Calculated properties

YHI2 (P3m1) by r2SCAN+D4 => V/N 27.2 Å3/atom
orthorhombic ordered Cs<sub>0.5</sub>Rb<sub>0.5</sub>Cl (#51) by r2SCAN+rVV10 => V/N 31.8 Å3/atom
orthorhombic Al1 Sc1 Si1 (#63) by r2SCAN meta-GGA => V/N 17.4 Å3/atom
hexagonal Ca1 Cd1 Ge1 (#186) by DFT (PBE) => V/N 23.9 Å3/atom
hexagonal In5 K1 Ni3 (#191) by r2SCAN meta-GGA => V/N 24.1 Å3/atom
ScPtGa (Pnma) by r2SCAN+rVV10 => V/N 17.1 Å3/atom
cubic As2 Mg3 P4 (#215) by DFT (PBEsol) => V/N 22.2 Å3/atom
B1 ScAs, +2% biaxial strain in the (001) plane by r2SCAN meta-GGA => V/N 21.2 Å3/atom; vs measured: unstrained ScAs (Fm-3m): volume 20.39 Å³/atom (diffraction)